Calculated properties

- rhombohedral lead tin magnesium telluride (Pb2Sn2MgTe5) (R3m): HSE06 theoretical smallest valence-to-conduction band gap at the same k-point 0.799 eV
- orthorhombic CaO4Cl2 (Ccce): GW (G0W0@r2SCAN) theoretical smallest valence-to-conduction band gap at the same k-point 6.050 eV
- orthorhombic sodium lithium telluride (NaLiTe) (Pnma): HSE06 theoretical smallest valence-to-conduction band gap at the same k-point 3.202 eV
- AlB4N5 (Imm2): HSEsol theoretical smallest valence-to-conduction band gap at the same k-point 4.623 eV
- monoclinic barium strontium magnesium germanide (Ba4Sr3MgGe4) (Pm): evGW0@r2SCAN theoretical smallest valence-to-conduction band gap at the same k-point 0.247 eV
- triclinic Ru2As2TeSe (P-1): HSE06 theoretical smallest valence-to-conduction band gap at the same k-point 1.644 eV
- triclinic lutetium indium gold oxide (LuIn2AuO6) (P-1): PBEsol theoretical smallest valence-to-conduction band gap at the same k-point 1.721 eV
- Li2BaCaAs2 (P-3m1): vdW-DF3-opt2 theoretical smallest valence-to-conduction band gap at the same k-point 0.882 eV
- tetragonal Sr4PBiS (I4mm), pressure: 3 GPa: HSEsol theoretical smallest valence-to-conduction band gap at the same k-point 1.185 eV
- trigonal rubidium yttrium telluride (RbYTe2) (P-3m1): sX-LDA theoretical smallest valence-to-conduction band gap at the same k-point 2.081 eV
- 4H-germanium: HSE06 theoretical smallest valence-to-conduction band gap at the same k-point 0.536 eV
- LiAg2PCl6 (R3), -1% biaxial strain in the (0001) plane: HSE06+D3 theoretical smallest valence-to-conduction band gap at the same k-point 4.438 eV, strain energy 0.433 meV per atom, average in-plane stress (tensile positive) -0.166 GPa
- rhombohedral scandium yttrium sulfide (ScYS3) (R3c): revPBE0 theoretical smallest valence-to-conduction band gap at the same k-point 3.941 eV
- orthorhombic ordered GaTe0.5Se0.5 (Pnma), 2D slab, 2-layer slab: HSE06+D3 theoretical smallest valence-to-conduction band gap at the same k-point 1.983 eV, orientationally averaged effective hole mass (harmonic average) 2.129 m_e [measured: GaTe0.5Se0.5 (alloy, monoclinic, C2/m): band gap 1.8 eV (nanostructure, photoluminescence)]
- rhombohedral Cd5S3SeTe (R3m): r2SCAN theoretical smallest valence-to-conduction band gap at the same k-point 0.251 eV